| Crystal | Symmetry | System | Method | Remark | Result | measured |
|---|---|---|---|---|---|---|
| Rh₃Zr₂Y | P4/mmm, #123 | - | r²SCAN | doubtful | density of states within about 0.2 eV of the Fermi level 0.848 states/eV per atom | - |
| LiSrTeF | P4/nmm, #129 | - | mBEEF | - | volume 22.4 Å³/atom | - |
| Ti5Si | R32 | - | r²SCAN | - | permittivity at 633 nm (ε1) 3.8; permittivity at 633 nm (ε2) 29 | - |
| YIrP2 | I-4m2 | - | PBEsol | - | lowest optical phonon at the zone centre (negative if imaginary) 128.2 cm⁻¹ | - |
| magnesium telluride | R3m, #160 | -1% biaxial strain in the (0001) plane | mBEEF | - | volume 33.3 Å³/atom | unstrained MgTe (P63mc): volume = 33.00 Å³/atom (diffraction) |
| V₃SeBr₇ | Cm, #8 | - | r2SCAN+U+rVV10 | - | electrons per atom (filled shells, V 3d) 3.5; band centre from the valence band top (filled shells, V 3d) -1.85 eV; electrons per atom (filled shells, Se 4p) 4.6; band centre from the valence band top (filled shells, Se 4p) -1.82 eV; electrons per atom (filled shells, Br 4p) 5.4; band centre from the valence band top (filled shells, Br 4p) -2.67 eV | - |
| MoNb₂Ti | F4̄3m, #216 | spin-orbit: if heavy | r2SCAN with the coupling to phonons | - | Sommerfeld coefficient γ in r2SCAN, with any correction for spin-orbit coupling 35.24 mJ/(mol K²) | - |
| MnCu7Al4 | P-1 | - | r²SCAN | - | nearest neighbours (Cu–Al) 2.47 Å; nearest neighbours (Cu–Cu) 2.54 Å; nearest neighbours (Mn–Cu) 2.57 Å | - |
| CaSb₂O₄ | C2/m, #12 | - | r2SCAN+rVV10 | - | elastic constant (C46) -2.4 GPa | - |
| YCaC₄ | Cmmm, #65 | - | PET-MAD-S 1.6 (machine-learned potential) | - | lowest optical phonon at the zone centre (negative if imaginary) 98.48 cm⁻¹ | - |
| Ta2Rh3 | Fdd2 | - | PBEsol | - | volume 15.2 Å³/atom | - |
| (010)-oriented Ag₄SiSe₄ surface | Cm, #8 | 17.6 Å film | HISS | - | surface ionization energy 6.27 eV | - |
| FeCoMg₃₀O₃₂ | P4/mmm, #123 | - | r2SCAN+U | - | volume 9.3 Å³/atom | - |
| C9H4MnN2O4 | P21/c | - | r2SCAN+rVV10 | - | energy above hull 172 meV/atom; cohesive energy 5.66 eV/atom; density 2.17 g/cm³ | - |
| ordered Cd₀.₇₅Zn₀.₂₅Te | R3m, #160 | - | PBEsol | - | volume 32.7 Å³/atom | - |
| Pd₂CoSb₈ | P1̄, #2 | - | PBEsol | - | theoretical band gap 0.00 eV | - |
| ZnCa₃S₄ | P4̄3m, #215 | - | r²SCAN | - | magnetic moment 0.00 μB/atom | - |
| rhombohedral dibismuth triselenide | - | Y replacing Bi (YBi), 1 in 14 | rev-vdW-DF2 | doubtful: it includes the strain energy of another functional's geometry | substitution energy -3.85 eV | - |
| CoBaSeSO₈ | Cm, #8 | spins up-up-down | vdW-DF-cx+U | - | largest spin moment on one atom 2.795 μB | - |
| PdAlO2 | R-3m | (01-12) surface | r²SCAN | - | surface energy 1.31 J/m2 | - |
| In₂Sc₂Y₃N₇ | I4/mmm, #139 | - | SevenNet-l3i5 (machine-learned potential) | - | formation energy -1.17 eV/atom | - |
| ZnPd₅Sc₃ | P6₃/mcm, #193 | - | r²SCAN | - | wavelength (dip in reflectance) 480 nm; reflectance (dip in reflectance) 40 % | - |
| ZrWB2 | Amm2 | - | r²SCAN | - | states at the Fermi level per eV per atom of its element (Zr 4d) 0.27; states at the Fermi level per eV per atom of its element (W 5d) 0.32; states at the Fermi level per eV per atom of its element (B 2p) 0.045 | - |
| ZnCrP2O7 | P-1 | - | r2SCAN+U | - | site moments (Cr) 3.10 μB | - |